According to r2SCAN+D3(BJ), Br10 Cs1 P2 Rb3 [Pmm2] (at 1 GPa) has a calculated minimum vertical band gap of 2.674 eV.

At the PBE0 level, GeI3 [R-3] shows a calculated minimum vertical band gap of 3.667 eV.

At the DD-RSH-CAM+SOC level, Ba2OTe [P4/nmm] shows a calculated minimum vertical band gap of 2.957 eV. Experimentally, Ba2OTe (P4/nmm) has an optical gap of 3.0 eV (approximate value).

According to HSE06, Br1 N1 Sr2 [R3m] (on the lattice of Ca2NBr) has a calculated minimum vertical band gap of 2.811 eV.

According to HSE06, Hg1 Se1 Te3 Zn3 [R3m] (at 1 GPa) has a calculated minimum vertical band gap of 0.746 eV.

According to HSE06+D3, C1 O2 [R-3c] (at 1 GPa) has a calculated minimum vertical band gap of 8.577 eV and a median optical excitation energy of 11.52 eV.

According to HSE06+D3(BJ), C8H5ClP4 [P-1] has a calculated minimum vertical band gap of 2.060 eV.

According to PBEsol, LaTaO4 [I41/a] (at 15 GPa) has a calculated minimum vertical band gap of 4.520 eV.

At the LDA level, Al1 Cd2 Na1 Se4 [I-4] (at 2 GPa) shows a calculated minimum vertical band gap of 1.461 eV.

According to HSE06, Au2 Cd1 Se3 Si1 Te1 [Cm] has a calculated minimum vertical band gap of 0.778 eV.

At the PBEsol level, Al4 Hf1 O10 Zr1 [Amm2] shows a calculated minimum vertical band gap of 4.971 eV.

According to LDA, orthorhombic GeS (+1.6% uniaxial strain along [001], other dimensions held) (remark: doubtful: it relaxed to a cell whose proportions differ from the given one's by over 8%) has a calculated minimum vertical band gap of 1.110 eV. As measured, unstrained GeS (Pnma) has a smallest direct gap of 1.59 eV (single crystal, 295 K, photoreflectance).

At the r2SCAN+D3(BJ) level, C4H8N2O4 [C2/m] (+1.2% shear strain between [100] and [010]) shows a calculated minimum vertical band gap of 3.308 eV.

According to HSE06, As2 Cd2 Cs1 K1 [P4mm] has a calculated minimum vertical band gap of 0.868 eV.

According to mTASK, As1 Bi2 S2 [C2/m] has a calculated minimum vertical band gap of 1.156 eV.

At the PBEsol level, As4 Be1 Cd1 Sn2 [I-4] (remark: doubtful: the gap is so narrow that the bands may be crossed or inverted) shows a calculated minimum vertical band gap of 0.085 eV.

At the DD-PBE0 level, SrLa2SnO6 [R3] (+2% biaxial strain in the (0001) plane, other dimensions held) shows a calculated minimum vertical band gap of 5.628 eV.

At the HSE06 level, Cd1 Hg1 Mg2 Te4 [P3m1] shows a calculated minimum vertical band gap of 1.379 eV and a median optical excitation energy of 5.317 eV.

According to HSE06, Al1 In1 P2 [P3m1] has a calculated minimum vertical band gap of 2.466 eV and a reciprocal of the direction-averaged inverse hole effective mass of 0.327 mₑ. In the lab, Al0.5In0.5P (alloy, F-43m) shows a smallest direct gap of 2.69 eV (film, 5 K).

According to PBEsol, Al2 As3 Ga1 [P3m1] (-1% biaxial strain in the (10-10) plane) has a calculated minimum vertical band gap of 1.063 eV.

At the r²SCAN level, Y2TeO6 [I-42m] shows a calculated minimum vertical band gap of 3.024 eV.

According to HSE06, Au1 Co1 S2 [P6_3/mmc] has a calculated minimum vertical band gap of 2.320 eV.

At the HSE06 level, Br6 Ca2 In1 K1 [R3] shows a calculated minimum vertical band gap of 4.408 eV.

At the PBE0 level, Al1 Ga1 N3 Sc1 [I4mm] (+4.5% biaxial strain in the (110) plane) shows a calculated minimum vertical band gap of 2.839 eV.

According to PBEsol, monoclinic Ga2O3 has a calculated minimum vertical band gap of 2.232 eV. Experiment gives Ga2O3 (C2/m) a smallest direct gap of 4.9 eV (β, ARPES).

At the HSE06 level, Pb5 Se4 Te1 [C2/m] (-0.75% uniaxial strain along [001]) shows a calculated minimum vertical band gap of 0.859 eV, a ΔE vs. the undeformed cell of 0.256 meV per atom and a stress along the uniaxial loading direction (positive for tension) of -0.354 GPa.

According to r2SCAN+D3(BJ)-ATM, the (100) surface of RbAgInCl6 [C2] (13.8 Å film) (remark: doubtful: the gap is so narrow that the bands may be crossed or inverted) has a calculated minimum vertical band gap of 0.073 eV.

At the DD-r2SCANH level, Li1 Lu2 Nb1 O6 [R3] shows a calculated minimum vertical band gap of 6.568 eV.

At the PBEsol level, MgTi2O5 [Cmcm] (on the lattice of MgCr2O5) shows a calculated minimum vertical band gap of 2.873 eV. As measured, unstrained MgTi2O5 (Cmcm) has a band gap of 3.6 eV (298 K).

According to MVS, In2GaAlSe4 [C2] (+1.5% biaxial strain in the (001) plane) has a calculated minimum vertical band gap of 1.972 eV.

According to SG4, Al2 In1 N1 P2 [Imm2] has a calculated minimum vertical band gap of 0.821 eV.

According to SCAN, Al1 In1 N8 Sc6 [R3m] has a calculated minimum vertical band gap of 1.537 eV.